Bi2AgO3F (P2_1/m); r2SCAN and r2SCAN+rVV10; electronic part of the relative permittivity (εel) 5.41; vibrational part of the static dielectric constant 36.7; refractive index (RI) 2.33; birefringence δ 0.251; optical reflectivity at photon energies below Eg 0.159; electronic polarizability 15.9 Å³ per formula unit
TiYO3 (Cc); r2SCAN+U and HSE06; electronic part of the relative permittivity (εel) 5.10; vibrational part of the static dielectric constant 15.7; refractive index (RI) 2.26; birefringence δ 0.237; optical reflectivity at photon energies below Eg 0.149; electronic polarizability 8.79 Å³ per formula unit [observed: TiYO3 (Pnma): electronic permittivity 3.5 (along c, 25 K, far-infrared ellipsometry)]
MgPbO3 (R3c); DFT (r2SCAN); electronic part of the relative permittivity (εel) 5.29; minimum optical phonon frequency at q = 0 134 cm-1; highest Γ-point phonon frequency including LO–TO splitting 613 cm-1
C6H12N6O10Zn (P-1); hybrid DFT (HSE06); electronic part of the relative permittivity (εel) 2.65; refractive index (RI) 1.63; birefringence δ 0.263; optical reflectivity at photon energies below Eg 0.057; electronic polarizability 26.8 Å³ per formula unit
Sb2TeSe2 (R3m); r2SCAN and r2SCAN+rVV10; electronic part of the relative permittivity (εel) 25.9; vibrational part of the static dielectric constant 102; refractive index (RI) 5.09; birefringence δ 1.440; optical reflectivity at photon energies below Eg 0.451; electronic polarizability 30.9 Å³ per formula unit
CuGa2O10Se3 (Pmna); hybrid DFT (HSE06); electronic part of the relative permittivity (εel) 3.41; refractive index (RI) 1.85; birefringence δ 0.120; optical reflectivity at photon energies below Eg 0.088; electronic polarizability 22.5 Å³ per formula unit
PO2F (P2_12_12_1); r2SCAN and r2SCAN+rVV10; electronic part of the relative permittivity (εel) 2.32; vibrational part of the static dielectric constant 2.13; refractive index (RI) 1.52; birefringence δ 0.076; optical reflectivity at photon energies below Eg 0.043; electronic polarizability 3.53 Å³ per formula unit
BaCsPS4 (Pnma); hybrid DFT (HSE06); electronic part of the relative permittivity (εel) 3.91; refractive index (RI) 1.98; birefringence δ 0.036; optical reflectivity at photon energies below Eg 0.108; electronic polarizability 23.3 Å³ per formula unit